Calculated properties

DD-RSH-CAM run on orthorhombic Y2ZnS4 (space group Pnma), V_S defect, Wyckoff 8d, x = 0.17, y = 0.52, z = 0.25 (remark: further charges may be stable) finished: ε(0/+2) − Ev = 2.51 eV, Ec − ε(0/+2) = 1.46 eV
r2SCAN run on tetragonal TiCu5Ga2 (space group P4/mmm) finished: mean Ti Bader volume = 10.0 Å3, mean Cu Bader volume = 12.9 Å3, mean Ga Bader volume = 14.0 Å3
PET-OMAD-S+D3(BJ) (machine-learned potential) run on trigonal AlAsSiS (space group P3m1), (0001) biaxial strain, ε = -0.5% (remark: doubtful: it relaxed to a cell whose proportions differ from the given one's by over 8%) finished: atomic volume = 20.5 A^3/atom
r2SCAN run on arsenopyrite-type FeAsTe finished: crystal density = 7.99 g/cm^3, energy above the convex hull of competing phases = -6 meV atom⁻¹, cohesive energy per atom = 3.38 eV/atom [measured: density 7.98 g/cm³ (arsenopyrite type, 298 K, X-ray density)]
LDA run on tetragonal Zr2MoSi2 (space group P4/mbm) finished: DOS within ~0.4 eV of EF = 0.422 states/eV per atom
r2SCAN+U+rVV10 run on orthorhombic Ag3WCl8 (space group C222) finished: effective DOS Nv (T = 300 K) = 1.7e+20 cm⁻³, ΔE to next VB (same spin) = 0.40 eV, ΔE to VB top of opposite spin = 0.12 eV
r2SCAN run on monoclinic Mn3SnSb (space group C2/m) finished: maximum local magnetic moment = 3.70 Bohr magnetons, saturation magnetisation μ_0M_s = 0.00 T, Fermi-level spin polarization magnitude = 0.00 %, energetic preference for ferromagnetism over the lowest-lying alternative ordering = -16 meV per magnetic atom
AMSET without the carriers' screening of phonons (r2SCAN's bands fitted to HSE06's, with spin-orbit coupling) run on rhombohedral ordered CdSe0.2S0.8 (space group R3m) finished: p-type carrier mobility at 600 K computed with AMSET = 10 cm²/Vs, maximum p-type power factor at 600 K from AMSET = 2.6 μW/(cm K²), S (AMSET, p = 10¹⁹ cm⁻³, T = 600 K) = 328 uV/K, figure of merit zT at 600 K and optimal hole doping, using an assumed value of κl = 0.12, AMSET hole mobility along the second-best axis at 600 K = 14 cm²/Vs, 1/τ_POP (holes, pure crystal, 600 K) = 183.5 per ps
r2SCAN run on orthorhombic Li2B2S5 (space group Cmcm), for T = 300 K finished: phonon frequency at 50% of cumulative κ_lat (grain size 100 nm) = 53 1/cm, phonon frequency at 90% of cumulative κ_lat (grain size 100 nm) = 147 1/cm
r2SCAN + spin-orbit coupling run on orthorhombic Sr4Bi2S (space group Cmce), n-type conduction (remark: The undoped crystal's own electrons and holes change the coefficient by 10 μV/K or more up to 10¹⁸ per cm³ at 900 K, and the second set's often at heavier doping and lower temperature too. Those values hang on the gap, and on giving electrons and holes the same relaxation time. r2SCAN usually makes a gap too narrow. HSE06 gives these bands a gap of 0.62 eV) finished: (S²σ/τ)_max at room temperature subject to abs(S) ≥ 100 μV/K = 1.3 ×10¹⁰ W/(m K² s), (S²σ/τ)_max at T = 900 K subject to abs(S) ≥ 100 μV/K = 17 ×10¹⁰ W/(m K² s)
PBEsol run on tetragonal SrLa2Te2F4 (space group I4/mmm), -1% uniaxial deformation along [001] finished: direction-averaged hole mass mh (harmonic mean) = 0.412 m_0, E_strain = 0.555 meV atom⁻¹, uniaxial stress (tension positive) = -0.752 GPa
PBEsol run on monoclinic Nb4IrPd3Si4 (space group Pm), Zr_Nb defect (site 3 of 4), substituted fraction x = 1/8 finished: substitution energy E_sub = -0.87 eV
r2SCAN run on cubic BaSrAgBi (space group F-43m), (111) biaxial strain, ε = +3% (remark: without LO-TO splitting) finished: highest phonon wavenumber at q = 0 (without LO–TO splitting) = 100 1/cm
r2SCAN+rVV10 run on monoclinic Sc5GeTe5 (space group C2/m) finished: net spin moment = 0.00 Bohr magnetons per atom
r2SCAN+rVV10 run on tetragonal CsYSe4 (space group P4/nbm) finished: effective mass of holes in the a–b plane = 0.31 m_0
r2SCAN run on zinc blende cadmium sulfide finished: vibrational free energy F_vib at T = 50 K = 31 meV atom⁻¹, vibrational free energy F_vib at T = 100 K = 25 meV atom⁻¹, vibrational free energy F_vib at T = 200 K = 3 meV atom⁻¹, vibrational free energy F_vib at T = 298 K = -29 meV atom⁻¹, vibrational free energy F_vib at T = 600 K = -172 meV atom⁻¹, vibrational free energy F_vib at T = 1000 K = -421 meV atom⁻¹
r2SCAN run on monoclinic Sc2Pt3Zn2 (space group C2/m) finished: B0 = 120 GPa
r2SCAN run on rhombohedral FePd5 (space group R32) finished: elastic shear modulus = 52.9 GPa, E = 145 GPa, Poisson's coefficient ν = 0.37, crystal density = 11.1 g/cm^3, bulk modulus −V(∂P/∂V) = 185 GPa, universal elastic anisotropy index = 0.28
r2SCAN run on tetragonal ordered La4Si0.5Ge2.5 (space group I-4), Pb_Ge defect (site 2 of 2), substituted fraction x = 1/10 finished: lattice constant a = 9.439 angstrom, c-axis length = 9.429 angstrom, mean distance between the dopant and its 8 nearest neighbours = 3.349 angstrom, relative variation of the volume per atom = 1.467 %
r2SCAN+rVV10 with HSE06 band edges run on Pd(001)/InTaO4(−111) finished: ΦBn = 2.43 eV
r2SCAN with HSE06 band edges run on Ag₂BeGeS₄ (space group I4̄), erbium-on-silver substitution, 2c site (0, 0.5, 0.25) (remark: further charges may be stable; 4f levels left out) finished: ε(0/+2) − Ev = 1.58 eV, Ec − ε(0/+2) = 1.07 eV
r2SCAN0 run on rock salt holmium nitride (remark: 4f levels left out) finished: calculated Eg (direct) = 2.27 eV [measured: HoN (Fm-3m): smallest direct gap 1.48 eV (film, optical spectroscopy)]
PBEsol run on rhombohedral ordered Mg0.75Zn0.25S0.75Te0.25 (space group R3m) finished: atomic volume = 24.0 A^3/atom
r2SCAN run on monoclinic ordered Cs2Hg1.5Cd1.5Te3S (space group C2) finished: crystal density = 5.64 g/cm^3, energy above the convex hull of competing phases = 24 meV atom⁻¹, cohesive energy per atom = 2.28 eV/atom